crystal & space group & case & theory & remark & result & observed \\
\hline
monoclinic Li4CdN2 & C2/m, #12 & biaxial ε_∥ = -2.4%, (0001) plane & PBE0-1/3 & - & calculated band gap E_g 2.60 eV & - \\
orthorhombic Sr2BN2F & Pnma, #62 & calculated at 300 K & DFT (r2SCAN) & - & third-order force as a percentage of the second-order force for classical thermal displacements 18; four-phonon scattering as a percentage of all scattering of heat-carrying phonons 20; percentage contribution of tunneling to thermal conductivity 10 & - \\
α-lanthanum(III) sulfide & - & S_i center, at the allowed chemical potentials that minimize its formation energy & r2SCAN+rVV10 with HSE06 band edges & - & defect formation energy at the valence band maximum (q = +2) 0.56 eV; defect formation energy at the valence band maximum (q = 0) 1.81 eV; defect formation energy at the valence band maximum (q = -2) 4.96 eV & - \\
MoP/Si (001) & - & - & r2SCAN with HSE06 band edges & this method failed its lab check & Schottky barrier to the conduction band 0.46 eV; Schottky barrier to the valence band 0.66 eV & - \\
Co2RhNi3Sc6 & Immm & - & SevenNet-l3i5 (machine-learned potential) & - & mean atomic volume 15.8 Å³ per atom & - \\
tetragonal AgCu2AuSn2 & I4mm, #107 & - & PET-OMat-S (machine-learned potential) & - & C44 31.59 GPa; ν_H 0.354; longitudinal sound speed in the polycrystalline material 3.407 km s⁻¹; v_t (polycrystal) 1.621 km s⁻¹; θ_D from elastic constants 204.4 K & - \\
tetragonal CoRuAl2 & P4/mmm, #123 & - & DFT (r2SCAN) & - & cobalt 3d density of states at the Fermi energy per eV per cobalt atom 0.52; ruthenium 4d density of states at the Fermi energy per eV per ruthenium atom 0.99; aluminum 3p density of states at the Fermi energy per eV per aluminum atom 0.14 & - \\
orthorhombic ScHfAu6 & Pmm2, #25 & - & DFT (r2SCAN) & - & CIELAB lightness L* 76; CIELAB red-green coordinate a* -1; colour coordinate b* 8; C* (CIELAB color) 8 & - \\
Yb3SbIBr2 & P4/mmm & - & r2SCAN+rVV10 & - & ytterbium 5d density of states at the Fermi energy per eV per ytterbium atom 0.013; ytterbium 4f density of states at the Fermi energy per eV per ytterbium atom 0.22; antimony 5s density of states at the Fermi energy per eV per antimony atom 0.00; antimony 5p density of states at the Fermi energy per eV per antimony atom 0.014; iodine 5p density of states at the Fermi energy per eV per iodine atom 0.002; bromine 4p density of states at the Fermi energy per eV per bromine atom 0.002 & - \\
orthorhombic BaYAuSeS2 & Cmcm, #63 & - & r2SCAN+rVV10 & - & ΔE_hull 80 meV/atom; E_coh 5.00 eV/atom; density 6.26 g/cm³; formation energy per atom including spin-orbit coupling -1.797 eV/atom & - \\
trigonal Pt3Se4Te2 & P-3m1, #164 & - & rVV10 & - & incompressibility 52 GPa & - \\
monoclinic Sr2EuMoO6 & P21/c, #14 & - & DFT (r2SCAN) & - & saturation magnetization 0.57 T; P(E_F) 100 % & - \\
orthorhombic Ca2Nb4IrPt3 & Amm2, #38 & - & DFT (r2SCAN) & doubtful: it relaxed to a cell whose proportions differ from the given one's by over 8% & longitudinal sound speed in the polycrystalline material 4.565 km s⁻¹; v_t (polycrystal) 2.236 km s⁻¹; θ_D from elastic constants 270.3 K & - \\
monoclinic YScGe2O7 & C2, #5 & free carriers (electrons) & r2SCAN+SOC & - & S at carrier concentration 1e+18 cm⁻³ and T = 300 K -402 μV/K; S at carrier concentration 1e+19 cm⁻³ and T = 300 K -211 μV/K; S at carrier concentration 1e+20 cm⁻³ and T = 300 K -68 μV/K & - \\
monoclinic CaPtAs2O8 & C2/m, #12 & biaxial ε_∥ = +1%, (001) plane & vdW-DF3-opt1 & - & ΔE vs. the undeformed cell 0.724 meV/atom; mean in-plane stress σ_∥ (positive = tensile) 1.082 GPa & - \\
triclinic KCdGeAs2 & P-1, #2 & - & DFT (r2SCAN) & - & mean atomic volume 26.7 Å³ per atom & volume 26.13 Å³/atom (173 K, diffraction) \\